HKPd2 [Fd-3m] was studied in MACE-MPA-0 (machine-learned potential), where its Voigt–Reuss–Hill shear modulus equals 16.63 GPa, its VRH-averaged elastic modulus E equals 45.73 GPa, its elastic stiffness constant C11 equals 79.68 GPa, its elastic stiffness constant C12 equals 51.74 GPa, its elastic stiffness constant C44 equals 18.68 GPa and its isotropic Poisson ratio (VRH) equals 0.375.
CRhTi2 [R-3m] was studied in hybrid DFT (HSE06) (remark: doubtful: it includes the strain energy of another functional's geometry), where its formation energy equals -0.89 eV atom⁻¹.
Within DFT (r2SCAN), AgPdSe2 [R3m] is found to have an electronic density of states at the Fermi level N(E_F) of 0.64 per eV per atom.
Mn4SnO8 [C2/m] was studied in hybrid DFT (HSE06) (remark: not the ground state), where its unit-cell parameter a equals 10.24 Å, its unit-cell parameter b equals 5.600 Å and its c lattice constant equals 5.746 Å.
Within DFT (r2SCAN), Al4In3MgSr2 [P-4m2] is found to have a CIELAB lightness of 82, a CIE a* of 3, a b* of -2 and a metric chroma C*_ab of 4.
Within hybrid DFT (HSE06), Li5SbS4Cl2 [Amm2] is found to have a calculated energy band gap of 3.30 eV.
Within HISS, a (11-20)-oriented surface of As2YbZn2 [P-3m1] (slab thickness = 6.2 Å) (remark: doubtful: it includes the strain energy of another functional's geometry) is found to have a surface formation energy of 0.81 J m⁻².
Within r2SCAN+rVV10, TaNi2(110)/tungsten carbide (10-11), lattice match 3 is found to have a work of separation of 5.00 J m⁻², a closest atomic contact across the interface of 2.26 Å and a contact potential difference (CPD) of 0.658 eV.
Li4Sr3Si2N6 [C2/m] was studied in an estimate of Ce³⁺'s light (PBEsol ΔSCF and a learned potential's force constants, scaled to measurement), where its estimated photon energy of 5d → 4f emission from trivalent cerium equals 2.14 eV.
A (001)-oriented surface of AlCrGa2Ru4 [I4/mmm] was studied in DFT (r2SCAN), where its work function φ equals 4.53 eV.
C20H18O2N4 [P-1] was studied in HSE06+D3, where its calculated direct band gap equals 1.66 eV, its mass per unit volume equals 1.31 g cm⁻³ and its E_hull (compound itself excluded from the hull) equals 389 meV/atom.
Within DFT (r2SCAN), Fe2GeN4Zn [Pc] is found to have a formation energy of -0.23 eV atom⁻¹.
Mo3S2Se4 [P3m1] was studied in r2SCAN+rVV10, where its mean atomic volume equals 20.4 Å³/atom.
Within DFT (r2SCAN), Hf3In4Mg [Pmna] is found to have a reflectivity at 450 nm of 53 %, a reflectivity at 550 nm of 55 %, a reflectivity at 633 nm of 55 % and a reflectivity at 650 nm of 55 %.
A (001)-oriented surface of Ag2O3S [P21/c] (slab thickness = 4.7 Å) was studied in HSE12, where its calculated minimum direct band gap equals 4.661 eV. Measurements on bulk Ag2O3S (P21/c) find an optical gap of 3.31 eV (powder, UV-vis diffuse reflectance).
O9Sm2Zr3 [P-1] was studied in DFT (r2SCAN), where its low-frequency dielectric constant equals 32.5.
Within DFT (r2SCAN), L12 Al3Hf is found to have a reflectance dip wavelength of 570 nm and a reflectivity at the dip of 45 %.
Within DFT (r2SCAN), InMnTi2 [P4/mmm] is found to have a rigidity modulus of 52 GPa and a Young's modulus of 130 GPa.
Within DFT (r2SCAN), Ba6S8Zr [Fm-3m] is found to have a rigidity modulus of 25 GPa and a Young's modulus of 63 GPa.
The Ag interstitial (Ag_i) in MgO [Fm-3m] was studied in hybrid DFT (HSE06), where its ε(-/0) − E_v equals 6.29 eV and its E_c − ε(-/0) equals 0.25 eV.
CaIrO6Ti [P-31c] was studied in r2SCAN and HSE06 (remark: has imaginary modes), where its high-frequency dielectric constant equals 5.77, its refractive index n equals 2.40, its optical anisotropy Δn equals 0.690, its reflectivity below the band gap equals 0.170, its optical polarizability equals 16.7 Å³ per formula unit and its max. polar LO freq. equals 735 cm^-1.
CaLiN3Np [P21/m] was studied in r2SCAN shifted to the HSE06 gap, where its long-wavelength refractive index equals 2.55, its high-frequency dielectric constant equals 6.49, its RI at 589 nm equals 2.78, its zero-frequency electronic birefringence Δn(0) equals 0.466, its birefringence value (Δn) at λ = 589 nm equals 0.652 and its direct absorption edge (α = 1 μm⁻¹) equals 2.56 eV.
Pd3Zn8 [C2/m] was studied in DFT (r2SCAN), where its mean atomic volume equals 13.9 Å³/atom.
Y4GaSnN [Cmcm] was studied in DFT (r2SCAN), where its reflectance dip wavelength equals 410 nm and its reflectivity at the dip equals 34 %.